Simulation summary

* (VxNb1−x)2O5 (x = 0.25) [C2/c], random solid solution: hybrid DFT (HSE06) calculated band-gap energy 3.37 eV
* ErCuW2O8 [P2/c]: DFT (r2SCAN) density of states effective mass for electrons 4.6 m0, effective density of states at the conduction band edge at room temperature 2.4e+20 cm⁻³, energy of the next conduction band above the lowest one 0.00 eV, mh 3.1 m0, valence-band density-of-states effective mass 3.2 m0, hole effective density of states (Nv) at room temperature 1.4e+20 cm⁻³
* CuInSn [P4/nmm]: DFT (LDA) DOS near EF (about ±0.4 eV) 0.355 states/eV per atom
* MgGa2TeSe3 [P1]: r2SCAN+rVV10 and r2SCAN (remark: signs depend on the cell's orientation) piezoelectric charge coefficient d31 -0.5 pC/N, piezoelectric charge coefficient d32 1.5 pC/N, piezoelectric charge coefficient d33 -1.1 pC/N, piezoelectric charge coefficient d34 0.6 pC/N, piezoelectric charge coefficient d35 -1.9 pC/N, piezoelectric charge coefficient d36 6.6 pC/N
* BaZnAl3 [I-4m2]: DFT (PBEsol) (remark: without LO-TO splitting) highest optical phonon frequency at Γ 311 cm-1
* Y2TiAl [Fm-3m]: DFT (r2SCAN) calculated band-gap energy 0.00 eV
* Hf2CoRhBi2 [Pm]: DFT (r2SCAN) electron effective mass 1.50 m0
* SrHfO3(010) (Pnma)/PdSe2(001) (Pbca) junction: r2SCAN+rVV10 work of separation 0.635 J m⁻², shortest distance across the interface 2.93 angstrom, interface dipole barrier 0.304 eV
* CaLaPuO6 [P-31c]: r2SCAN+U main component Vzz of the EFG tensor at Ca 2.74 ×10²¹ V/m², (Vxx − Vyy)/Vzz at the Ca site 0.00, Ca quadrupolar coupling constant CQ (absolute value) 2.71 MHz, highest ν_NQR(Ca) 0.580 MHz, main component Vzz of the EFG tensor at La 4.48 ×10²¹ V/m², (Vxx − Vyy)/Vzz at the La site 0.00
* Bi2InSe4 [R-3m]: PBEsol + SOC plasma frequency along the a axis 3.3 eV, ωp (E ∥ c) 3.5 eV
* CoSb3 [Im-3]: PBE+D3 calculated min. direct gap 0.26 eV [lab value: band gap 0.03 eV (skutterudite, ultraviolet photoemission spectroscopy)]
* KPt2S3 [R-3m]: DFT (r2SCAN) electron effective mass 0.53 m0